Calculated properties

crystal  symmetry  system  theory  remark  result  measured
RbCuHfS3  Cmcm  temperature: 300  r2SCAN  -  highest principal lattice thermal conductivity (LTC) at 300 K from an r2SCAN phonon BTE calculation 4.22 W/(m·K); direction-averaged phonon thermal conductivity of the isotopically pure crystal at 300 K from the Boltzmann transport equation with r2SCAN 2.79 W/(m·K); four-phonon scattering rate of heat-carrying phonons normalized to their total rate at 300 K (Boltzmann equation, r2SCAN functional) 17.0 %; MFP below which phonons contribute 50% of κ_lat at 300 K (r²SCAN, BTE) 14.4 nm; aa component of the lattice thermal conductivity tensor at 300 K (BTE with r2SCAN force constants) 4.22 W/(m·K); κ_L along b at 300 K (r2SCAN, phonon BTE) 0.86 W/(m·K)  -
MgZn₂Te₃  Cc  -  r2SCAN  -  highest principal lattice thermal conductivity (LTC) at 300 K from an r2SCAN phonon BTE calculation 12.70 W/(m·K)  -
AgAlTe2  I-42d  temperature: 300  r2SCAN+rVV10  -  highest principal lattice thermal conductivity (LTC) at 300 K from an r2SCAN phonon BTE calculation 1.56 W/(m·K); direction-averaged phonon thermal conductivity of the isotopically pure crystal at 300 K from the Boltzmann transport equation with r2SCAN 1.52 W/(m·K); four-phonon scattering rate of heat-carrying phonons normalized to their total rate at 300 K (Boltzmann equation, r2SCAN functional) 26.0 %; MFP below which phonons contribute 50% of κ_lat at 300 K (r²SCAN, BTE) 47.0 nm; aa component of the lattice thermal conductivity tensor at 300 K (BTE with r2SCAN force constants) 1.56 W/(m·K); κ_L along b at 300 K (r2SCAN, phonon BTE) 1.56 W/(m·K)  -
AlSiS  R3̄m  -  r2SCAN+rVV10  -  highest principal lattice thermal conductivity (LTC) at 300 K from an r2SCAN phonon BTE calculation 41.86 W/(m·K)  -
TiAuGa  R3m  temperature: 300  r2SCAN  -  highest principal lattice thermal conductivity (LTC) at 300 K from an r2SCAN phonon BTE calculation 11.42 W/(m·K); direction-averaged phonon thermal conductivity of the isotopically pure crystal at 300 K from the Boltzmann transport equation with r2SCAN 9.58 W/(m·K); four-phonon scattering rate of heat-carrying phonons normalized to their total rate at 300 K (Boltzmann equation, r2SCAN functional) 5.3 %; MFP below which phonons contribute 50% of κ_lat at 300 K (r²SCAN, BTE) 309.3 nm; aa component of the lattice thermal conductivity tensor at 300 K (BTE with r2SCAN force constants) 8.62 W/(m·K); κ_L along b at 300 K (r2SCAN, phonon BTE) 8.62 W/(m·K)  -
Al₂S₃ (aluminum sulfide)  R3̄c  -  r2SCAN  -  highest principal lattice thermal conductivity (LTC) at 300 K from an r2SCAN phonon BTE calculation 12.79 W/(m·K)  -
berndtite (tin disulfide)  P3̄m1  -  r2SCAN+rVV10  -  highest principal lattice thermal conductivity (LTC) at 300 K from an r2SCAN phonon BTE calculation 16.15 W/(m·K)  -
LiAlTe₂ (lithium aluminum telluride)  I4̄2d  -  r2SCAN+rVV10  -  highest principal lattice thermal conductivity (LTC) at 300 K from an r2SCAN phonon BTE calculation 7.60 W/(m·K)  -
Ag₃Au₃Ge₁₀P₁₂  R3m  temperature: 300  r2SCAN+rVV10  -  highest principal lattice thermal conductivity (LTC) at 300 K from an r2SCAN phonon BTE calculation 0.70 W/(m·K); direction-averaged phonon thermal conductivity of the isotopically pure crystal at 300 K from the Boltzmann transport equation with r2SCAN 0.61 W/(m·K); four-phonon scattering rate of heat-carrying phonons normalized to their total rate at 300 K (Boltzmann equation, r2SCAN functional) 21.8 %; MFP below which phonons contribute 50% of κ_lat at 300 K (r²SCAN, BTE) 1.7 nm; aa component of the lattice thermal conductivity tensor at 300 K (BTE with r2SCAN force constants) 0.55 W/(m·K); κ_L along b at 300 K (r2SCAN, phonon BTE) 0.55 W/(m·K)  -
Be₂SiO₄ (beryllium silicate)  P4̄2m  temperature: 300  r2SCAN  -  highest principal lattice thermal conductivity (LTC) at 300 K from an r2SCAN phonon BTE calculation 126.14 W/(m·K); direction-averaged phonon thermal conductivity of the isotopically pure crystal at 300 K from the Boltzmann transport equation with r2SCAN 94.28 W/(m·K); four-phonon scattering rate of heat-carrying phonons normalized to their total rate at 300 K (Boltzmann equation, r2SCAN functional) 1.9 %; MFP below which phonons contribute 50% of κ_lat at 300 K (r²SCAN, BTE) 79.2 nm; aa component of the lattice thermal conductivity tensor at 300 K (BTE with r2SCAN force constants) 76.03 W/(m·K); κ_L along b at 300 K (r2SCAN, phonon BTE) 76.03 W/(m·K)  -
ordered Mg₀.₅Hg₀.₅Te  I4̄2d  temperature: 300  r2SCAN  -  highest principal lattice thermal conductivity (LTC) at 300 K from an r2SCAN phonon BTE calculation 0.80 W/(m·K); direction-averaged phonon thermal conductivity of the isotopically pure crystal at 300 K from the Boltzmann transport equation with r2SCAN 0.80 W/(m·K); four-phonon scattering rate of heat-carrying phonons normalized to their total rate at 300 K (Boltzmann equation, r2SCAN functional) 31.0 %; MFP below which phonons contribute 50% of κ_lat at 300 K (r²SCAN, BTE) 48.3 nm; aa component of the lattice thermal conductivity tensor at 300 K (BTE with r2SCAN force constants) 0.79 W/(m·K); κ_L along b at 300 K (r2SCAN, phonon BTE) 0.79 W/(m·K)  -
K2SeS4  C2/c  temperature: 300  r2SCAN  -  highest principal lattice thermal conductivity (LTC) at 300 K from an r2SCAN phonon BTE calculation 0.84 W/(m·K); direction-averaged phonon thermal conductivity of the isotopically pure crystal at 300 K from the Boltzmann transport equation with r2SCAN 0.65 W/(m·K); four-phonon scattering rate of heat-carrying phonons normalized to their total rate at 300 K (Boltzmann equation, r2SCAN functional) 20.5 %; MFP below which phonons contribute 50% of κ_lat at 300 K (r²SCAN, BTE) 5.9 nm; aa component of the lattice thermal conductivity tensor at 300 K (BTE with r2SCAN force constants) 0.82 W/(m·K); κ_L along b at 300 K (r2SCAN, phonon BTE) 0.57 W/(m·K)  -
MgO₂ (magnesium peroxide)  Pa3̄  temperature: 300  r2SCAN  -  highest principal lattice thermal conductivity (LTC) at 300 K from an r2SCAN phonon BTE calculation 39.49 W/(m·K); direction-averaged phonon thermal conductivity of the isotopically pure crystal at 300 K from the Boltzmann transport equation with r2SCAN 42.05 W/(m·K); four-phonon scattering rate of heat-carrying phonons normalized to their total rate at 300 K (Boltzmann equation, r2SCAN functional) 7.0 %; MFP below which phonons contribute 50% of κ_lat at 300 K (r²SCAN, BTE) 34.7 nm; aa component of the lattice thermal conductivity tensor at 300 K (BTE with r2SCAN force constants) 39.49 W/(m·K); κ_L along b at 300 K (r2SCAN, phonon BTE) 39.49 W/(m·K)  -
La2SnTe  I41/amd  temperature: 300  r2SCAN  without scattering by electrons; metallic, and in good metals electrons carry most of the heat; the lattice part leaves out scattering by electrons, so may be too high  highest principal lattice thermal conductivity (LTC) at 300 K from an r2SCAN phonon BTE calculation 19.46 W/(m·K); direction-averaged phonon thermal conductivity of the isotopically pure crystal at 300 K from the Boltzmann transport equation with r2SCAN 18.54 W/(m·K); aa component of the lattice thermal conductivity tensor at 300 K (BTE with r2SCAN force constants) 19.46 W/(m·K); κ_L along b at 300 K (r2SCAN, phonon BTE) 19.46 W/(m·K); c-axis lattice thermal conductivity at 300 K from the Boltzmann transport equation with r2SCAN 14.30 W/(m·K)  -
quartz-type boron phosphate  -  temperature: 300  r2SCAN+rVV10  -  highest principal lattice thermal conductivity (LTC) at 300 K from an r2SCAN phonon BTE calculation 24.76 W/(m·K); direction-averaged phonon thermal conductivity of the isotopically pure crystal at 300 K from the Boltzmann transport equation with r2SCAN 16.12 W/(m·K); four-phonon scattering rate of heat-carrying phonons normalized to their total rate at 300 K (Boltzmann equation, r2SCAN functional) 13.6 %; MFP below which phonons contribute 50% of κ_lat at 300 K (r²SCAN, BTE) 41.1 nm; aa component of the lattice thermal conductivity tensor at 300 K (BTE with r2SCAN force constants) 11.69 W/(m·K); κ_L along b at 300 K (r2SCAN, phonon BTE) 11.69 W/(m·K)  -
2H-molybdenum disulfide  -  temperature: 300  r2SCAN+D4  -  highest principal lattice thermal conductivity (LTC) at 300 K from an r2SCAN phonon BTE calculation 98.01 W/(m·K); direction-averaged phonon thermal conductivity of the isotopically pure crystal at 300 K from the Boltzmann transport equation with r2SCAN 79.78 W/(m·K); four-phonon scattering rate of heat-carrying phonons normalized to their total rate at 300 K (Boltzmann equation, r2SCAN functional) 2.8 %; MFP below which phonons contribute 50% of κ_lat at 300 K (r²SCAN, BTE) 156.2 nm; aa component of the lattice thermal conductivity tensor at 300 K (BTE with r2SCAN force constants) 98.01 W/(m·K); κ_L along b at 300 K (r2SCAN, phonon BTE) 98.01 W/(m·K)  thermal conductivity = 80 W/(m K) (in the basal plane, 295 K, time-domain thermoreflectance)
Cu₄CdZnO₈  I4̄m2  -  r2SCAN  -  highest principal lattice thermal conductivity (LTC) at 300 K from an r2SCAN phonon BTE calculation 17.95 W/(m·K)  -
Y₂Bi₂O₇  P2₁  -  r2SCAN  -  highest principal lattice thermal conductivity (LTC) at 300 K from an r2SCAN phonon BTE calculation 1.15 W/(m·K)  -
Nd₂Pt₂O₇  Fd3̄m  -  r2SCAN  -  highest principal lattice thermal conductivity (LTC) at 300 K from an r2SCAN phonon BTE calculation 14.77 W/(m·K)  -
ScAsTe₃  R3m  temperature: 300  r2SCAN+rVV10  -  highest principal lattice thermal conductivity (LTC) at 300 K from an r2SCAN phonon BTE calculation 2.84 W/(m·K); direction-averaged phonon thermal conductivity of the isotopically pure crystal at 300 K from the Boltzmann transport equation with r2SCAN 2.24 W/(m·K); four-phonon scattering rate of heat-carrying phonons normalized to their total rate at 300 K (Boltzmann equation, r2SCAN functional) 10.7 %; MFP below which phonons contribute 50% of κ_lat at 300 K (r²SCAN, BTE) 15.3 nm; aa component of the lattice thermal conductivity tensor at 300 K (BTE with r2SCAN force constants) 2.84 W/(m·K); κ_L along b at 300 K (r2SCAN, phonon BTE) 2.84 W/(m·K)  -
HfSiO4  I41/amd  -  r2SCAN  -  highest principal lattice thermal conductivity (LTC) at 300 K from an r2SCAN phonon BTE calculation 22.25 W/(m·K)  -
thoreaulite (SnTa₂O₆)  -  temperature: 300  r2SCAN  -  highest principal lattice thermal conductivity (LTC) at 300 K from an r2SCAN phonon BTE calculation 4.25 W/(m·K); direction-averaged phonon thermal conductivity of the isotopically pure crystal at 300 K from the Boltzmann transport equation with r2SCAN 3.21 W/(m·K); four-phonon scattering rate of heat-carrying phonons normalized to their total rate at 300 K (Boltzmann equation, r2SCAN functional) 17.1 %; MFP below which phonons contribute 50% of κ_lat at 300 K (r²SCAN, BTE) 13.0 nm; aa component of the lattice thermal conductivity tensor at 300 K (BTE with r2SCAN force constants) 2.76 W/(m·K); κ_L along b at 300 K (r2SCAN, phonon BTE) 2.79 W/(m·K)  -
Zn4SbAsI2  I-42m  temperature: 300  r2SCAN+rVV10  -  highest principal lattice thermal conductivity (LTC) at 300 K from an r2SCAN phonon BTE calculation 2.27 W/(m·K); direction-averaged phonon thermal conductivity of the isotopically pure crystal at 300 K from the Boltzmann transport equation with r2SCAN 1.95 W/(m·K); four-phonon scattering rate of heat-carrying phonons normalized to their total rate at 300 K (Boltzmann equation, r2SCAN functional) 20.1 %; MFP below which phonons contribute 50% of κ_lat at 300 K (r²SCAN, BTE) 19.6 nm; aa component of the lattice thermal conductivity tensor at 300 K (BTE with r2SCAN force constants) 2.27 W/(m·K); κ_L along b at 300 K (r2SCAN, phonon BTE) 2.27 W/(m·K)  -
Ba₄HfO₆  R3̄c  -  r2SCAN  -  highest principal lattice thermal conductivity (LTC) at 300 K from an r2SCAN phonon BTE calculation 2.99 W/(m·K)  -